DFT results

formula & space group & case & functional & remark & result & measured \\
\hline
CaMn8S16 & P-3m1 & - & r²SCAN+rVV10 & - & bulk modulus K 46 GPa & - \\
Sr$_3$Au$_4$Sn$_2$ & C2/m & - & r²SCAN & - & volume 26.4 Å3/atom & - \\
Ba$_3$SrGa$_4$Si$_4$ & P-6m2 & -0.75% axial strain in the [0001] direction & r²SCAN & - & frequency of the lowest Γ-point optical mode (negative values denote imaginary frequencies) -40.80 cm^-1 & - \\
rocksalt germanium selenide & Fm-3m & (100) slab, top layer GeSe, then GeSe & r²SCAN & - & mean tensile surface stress (τ$_{11}$ + τ$_{22}$)/2 -0.6 N/m & - \\
BaSrMo$_2$O$_8$ & I-4m2 & - & r²SCAN & - & computed band gap 4.35 eV & BaSrMo2O8 (alloy, I41/a): band gap = 4.71 eV (nanostructure, UV-visible absorption) \\
Zr$_3$Ru$_4$Al & Pmmm & - & r²SCAN & - & interband imaginary permittivity ε″ at 0.5 eV 29; interband imaginary permittivity ε″ at 0.75 eV 22; interband imaginary permittivity ε″ at 1 eV 13; interband imaginary permittivity ε″ at 1.25 eV 21; interband imaginary permittivity ε″ at 1.5 eV 24; interband imaginary permittivity ε″ at 2 eV 20 & - \\
Dy$_3$TaO$_7$ & C222$_1$ & - & r²SCAN & 4f levels left out & ΔE$_{hull}$ 0.0 meV/atom; theoretical density 8.89 g/cc; E$_{form}$ (SOC) -3.728 eV per atom & - \\
Ra3In2MoO9 & P-3m1 & - & r²SCAN & - & in-plane electron effective mass m*$_{ab}$ 1.7 m₀ & - \\